Q: What does DFT-r2SCAN give for SiGe3 covered by a-Y0.8Sr0.2O1.2N0.13 (remark: a learned potential made the glass; this method failed its lab check)?
A: The insulator density is 4.750 g/cm³ and the insulator's optical permittivity is 3.904.

Task: estimate the r²SCAN with spin–orbit coupling result for p-type conduction in barium hydroxide chloride (Ba(OH)Cl) (Pnma, #62).
Answer: highest power factor over relaxation time (300 K) 20 ×10¹⁰ W/(m K² s), highest power factor over relaxation time (600 K) 23 ×10¹⁰ W/(m K² s) and highest power factor over relaxation time (900 K) 21 ×10¹⁰ W/(m K² s)

Q: What does DFT-r2SCAN give for LaFeSnN (P4/nmm, #129)?
A: The calculated band gap is 0.0 eV.

Task: estimate the DFT-r2SCAN result for La3Zn2Si4 (C2/m, #12).
Answer: unscreened plasma energy of free electrons 3.08 eV, least unscreened plasma energy over polarisations 2.51 eV, lowest plasmon 13.85 eV, plasmonic quality −ε1/ε2 at 633 nm 0.01, sunlight absorbed by an opaque piece 49 % and daylight through a 10 nm film 30 %

Q: What does r²SCAN+rVV10 with HSE06 band edges give for a Se monovacancy in 2H β-gallium(II) selenide?
A: The zero phonon line (hole capture at charge -1) is 1.08 eV, the relaxation energy (hole capture at charge -1) is 0.38 eV, the mean phonon energy (hole capture at charge -1) is 17 meV, the lower bound on the Huang Rhys factor (hole capture at charge -1) is 22.8, the classical barrier to nonradiative capture (hole capture at charge -1) is 0.32 eV and the emission peak if radiative (hole capture at charge -1) is 0.70 eV.

Measurements on LiCuVO4 (Imma) find an optical gap of 2.15 eV (single crystal, along b, ellipsometry on cooling).
Task: estimate the r²SCAN+D4 result for LiCuVO4 (Imma).
Answer: calculated band gap 1.0 eV

Task: estimate the DFT-PBEsol result for Cl on the B site (site 2 of 4) in β-B3Si (sublattice concentration 1/48).
Answer: substitution energy 5.4 eV

Q: What does DFT-r2SCAN give for A15 Mo3Si (Pm-3n) (at 300 K)?
A: The frequency below which heat is carried (50%) is 102 cm-1 and the frequency below which heat is carried (90%) is 242 cm-1.

Q: What does DFT-r2SCAN give for CaY3Au2 (Pmc21, #26)?
A: The nearest neighbours (Y–Au) is 2.89 Å and the nearest neighbours (Ca–Au) is 3.02 Å.

Task: estimate the DFT-r2SCAN result for TaZn2Al (P4/mmm, #123).
Answer: nearest neighbours (Ta–Al) 2.75 Å and nearest neighbours (Zn–Zn) 2.75 Å

Q: What does DFT-r2SCAN give for Hf2C (R-3m)?
A: The magnetic moment is 0.0 μB per atom.

Q: What does r²SCAN+U and HSE06 give for CrV(PO4)2F2 (P-1)?
A: The strongest infrared line is 818 cm-1, the strongest infrared line's intensity is 5070 km/mol, the total infrared intensity is 21358 km/mol and the highest polar longitudinal frequency is 1243 cm-1.

Q: What does DFT-HSE06 give for an As–H defect pair (As_Ga–H_i) in zinc blende gallium(III) arsenide?
A: The binding energy (positive if they attract) (As_Ga(0) + H_i(+1) → As_Ga–H_i(+1)) is 1.43 eV and the binding energy (positive if they attract) (As_Ga(0) + H_i(-1) → As_Ga–H_i(-1)) is 1.03 eV.

Task: estimate the DFT-r2SCAN result for ScAu2Si (Cmcm).
Answer: calculated band gap 0.0 eV

Task: estimate the r²SCAN+rVV10 result for ScInTe3 (Pnma).
Answer: bulk modulus 22 GPa

Q: What does DFT-r2SCAN give for the Co2Ni3 (105) surface (I4/mmm, #139)?
A: The surface energy is 2.3 J/m².

Task: estimate the HSE06 with spin–orbit coupling result for electrons in Pb2O3 (Cmcm).
Answer: Seebeck coefficient at 300 K (doping 1e+18 per cm³) -394 μV/K, Seebeck coefficient at 300 K (doping 1e+19 per cm³) -204 μV/K and Seebeck coefficient at 300 K (doping 1e+20 per cm³) -65 μV/K

Q: What does DFT-r2SCAN give for CaPa2MoO8 (Cmmm, #65) (remark: has imaginary modes)?
A: The most imaginary phonon frequency is -37 cm-1 and the highest phonon frequency is 733 cm-1.

Task: estimate the r²SCAN+U result for Co5(P2O7)4 (P-1, #2).
Answer: mean Bader charge (Co) 1.77 e, mean Bader charge (P) 3.88 e and mean Bader charge (O) -1.42 e

Q: What does DFT-r2SCAN give for Ti5B2Sb (I4/mcm, #140)?
A: The mean Bader basin volume (Ti) is 11.4 Å³, the mean Bader basin volume (B) is 14.5 Å³ and the mean Bader basin volume (Sb) is 30.6 Å³.

Task: estimate the r²SCAN+rVV10 result for a Cu(111)/rhombohedral perovskite-structured LaAlO3(11−20) stack (remark: this method failed a lab check: a work of adhesion's change between two substrates).
Answer: work of separation 1.10 J/m², work of adhesion (at most twice the metal's surface energy) 1.10 J/m² and contact angle 114 degrees

Q: What does r²SCAN+rVV10 shifted to the HSE06 gap give for Rb2SnAs2S6 (P-3, #147)?
A: The calculated onset above band gap is 0.09 eV, the onset of direct absorption at 10 per μm is 2.63 eV, the direct absorption at 589 nm is 3.9 per μm and the efficiency of an ideal solar cell 0.5 μm thick by direct absorption is 24.9 %.

Task: estimate the DFT-r2SCAN result for MgRh2As (P4/mmm, #123).
Answer: resistivity times mean free path along worst axis 16.1 ×10⁻¹⁶ Ω m²

Task: estimate the r²SCAN+U shifted to the HSE06 gap result for MgCrF5 (P212121, #19).
Answer: onset of direct absorption at 1 per μm 5.59 eV, calculated onset above band gap 0.24 eV, onset of direct absorption at 10 per μm 8.00 eV, direct absorption at 589 nm 0.00 per μm and efficiency of an ideal solar cell 0.5 μm thick by direct absorption 0.0 %